Crystal	Space group	Functional	Result	measured
2H-GaS	-	r2SCAN+rVV10	mean linear thermal expansion (100 K) 5.1 ppm/K; mean linear thermal expansion (200 K) 8.2 ppm/K; mean linear thermal expansion (300 K) 9.3 ppm/K; mean linear thermal expansion (400 K) 9.7 ppm/K; mean linear thermal expansion (500 K) 10.0 ppm/K; mean linear thermal expansion (700 K) 10.2 ppm/K	-
A15 Mo3Al	Pm-3n	r2SCAN meta-GGA	mean linear thermal expansion (1000 K) 6.9 ppm/K; mean linear thermal expansion (1300 K) 7.0 ppm/K	-
Mg2Mo3O8	P63mc	r2SCAN+U	mean linear thermal expansion (100 K) 1.3 ppm/K; mean linear thermal expansion (200 K) 4.1 ppm/K; mean linear thermal expansion (300 K) 5.8 ppm/K; mean linear thermal expansion (400 K) 6.7 ppm/K; mean linear thermal expansion (500 K) 7.1 ppm/K; mean linear thermal expansion (700 K) 7.6 ppm/K	-
BaSi2O5	Pnma	r2SCAN meta-GGA	mean linear thermal expansion (1000 K) 13.7 ppm/K	-
Pd4Se	P-42_1c	r2SCAN meta-GGA	mean linear thermal expansion (1000 K) 15.4 ppm/K	-
Ir6Sn5B2	P-62m	r2SCAN meta-GGA	mean linear thermal expansion (100 K) 6.3 ppm/K; mean linear thermal expansion (200 K) 8.1 ppm/K; mean linear thermal expansion (300 K) 8.7 ppm/K; mean linear thermal expansion (400 K) 9.0 ppm/K; mean linear thermal expansion (500 K) 9.2 ppm/K; mean linear thermal expansion (700 K) 9.4 ppm/K	-
ZnInGaO4	R3m	r2SCAN meta-GGA	mean linear thermal expansion (100 K) 1.5 ppm/K; mean linear thermal expansion (200 K) 4.4 ppm/K; mean linear thermal expansion (300 K) 6.0 ppm/K; mean linear thermal expansion (400 K) 6.8 ppm/K; mean linear thermal expansion (500 K) 7.3 ppm/K; mean linear thermal expansion (700 K) 7.7 ppm/K	-
HgCdTe2	P-4m2	r2SCAN+rVV10	mean linear thermal expansion (1000 K) 4.2 ppm/K; mean linear thermal expansion (1300 K) 4.2 ppm/K	-
D019 Fe3Sn	P6_3/mmc	r2SCAN meta-GGA	mean linear thermal expansion (100 K) 10.8 ppm/K; mean linear thermal expansion (200 K) 14.5 ppm/K; mean linear thermal expansion (300 K) 15.4 ppm/K; mean linear thermal expansion (400 K) 15.8 ppm/K; mean linear thermal expansion (500 K) 16.0 ppm/K; mean linear thermal expansion (700 K) 16.1 ppm/K	-
B2 IrAl	Pm-3m	r2SCAN meta-GGA	mean linear thermal expansion (100 K) 4.1 ppm/K; mean linear thermal expansion (200 K) 6.7 ppm/K; mean linear thermal expansion (300 K) 7.6 ppm/K; mean linear thermal expansion (400 K) 8.0 ppm/K; mean linear thermal expansion (500 K) 8.2 ppm/K; mean linear thermal expansion (700 K) 8.4 ppm/K	-
Hf5Si3	P6_3/mcm	r2SCAN meta-GGA	mean linear thermal expansion (100 K) 4.6 ppm/K; mean linear thermal expansion (200 K) 6.6 ppm/K; mean linear thermal expansion (300 K) 7.2 ppm/K; mean linear thermal expansion (400 K) 7.5 ppm/K; mean linear thermal expansion (500 K) 7.6 ppm/K; mean linear thermal expansion (700 K) 7.8 ppm/K	-
ordered Hf0.5Zr0.5O2	P-4m2	r2SCAN meta-GGA	mean linear thermal expansion (100 K) 6.2 ppm/K; mean linear thermal expansion (200 K) 9.4 ppm/K; mean linear thermal expansion (300 K) 10.8 ppm/K; mean linear thermal expansion (400 K) 11.5 ppm/K; mean linear thermal expansion (500 K) 11.9 ppm/K; mean linear thermal expansion (700 K) 12.2 ppm/K	-
Mn2Ge	P63/mmc	r2SCAN meta-GGA	mean linear thermal expansion (100 K) 12.2 ppm/K; mean linear thermal expansion (200 K) 16.8 ppm/K; mean linear thermal expansion (300 K) 18.0 ppm/K; mean linear thermal expansion (400 K) 18.4 ppm/K; mean linear thermal expansion (500 K) 18.6 ppm/K; mean linear thermal expansion (700 K) 18.7 ppm/K	-
Gd3Ga5O12 garnet	-	r2SCAN meta-GGA	mean linear thermal expansion (100 K) 2.9 ppm/K; mean linear thermal expansion (200 K) 5.6 ppm/K; mean linear thermal expansion (300 K) 7.1 ppm/K; mean linear thermal expansion (400 K) 7.8 ppm/K; mean linear thermal expansion (500 K) 8.2 ppm/K; mean linear thermal expansion (700 K) 8.6 ppm/K	linear thermal expansion coefficient 8 10⁻⁶/K (garnet)
AlB2-type MnB2	-	r2SCAN meta-GGA	mean linear thermal expansion (100 K) 3.3 ppm/K; mean linear thermal expansion (200 K) 6.4 ppm/K; mean linear thermal expansion (300 K) 8.2 ppm/K; mean linear thermal expansion (400 K) 9.3 ppm/K; mean linear thermal expansion (500 K) 10.0 ppm/K; mean linear thermal expansion (700 K) 10.7 ppm/K	linear thermal expansion coefficient 5.1 10⁻⁶/K (in the basal plane, 300 K, high-temperature X-ray powder diffraction)
chalcopyrite CuInS2	I-42d	r2SCAN meta-GGA	mean linear thermal expansion (100 K) 4.1 ppm/K; mean linear thermal expansion (200 K) 7.9 ppm/K; mean linear thermal expansion (300 K) 9.1 ppm/K; mean linear thermal expansion (400 K) 9.6 ppm/K; mean linear thermal expansion (500 K) 9.8 ppm/K; mean linear thermal expansion (700 K) 10.1 ppm/K	-
V	Im-3m	r2SCAN meta-GGA	mean linear thermal expansion (1000 K) 9.7 ppm/K; mean linear thermal expansion (1300 K) 10.0 ppm/K	-
CuO	P42/mmc	r2SCAN meta-GGA	mean linear thermal expansion (200 K) 3.8 ppm/K; mean linear thermal expansion (300 K) 5.5 ppm/K; mean linear thermal expansion (400 K) 6.4 ppm/K; mean linear thermal expansion (500 K) 6.8 ppm/K; mean linear thermal expansion (700 K) 7.3 ppm/K; mean linear thermal expansion (1000 K) 7.5 ppm/K	CuO (C2/c): linear thermal expansion coefficient 9.3 10⁻⁶/K (293 to 873 K)
ZrTi2Ni9	R-3m	r2SCAN meta-GGA	mean linear thermal expansion (1000 K) 10.9 ppm/K; mean linear thermal expansion (1300 K) 11.1 ppm/K	-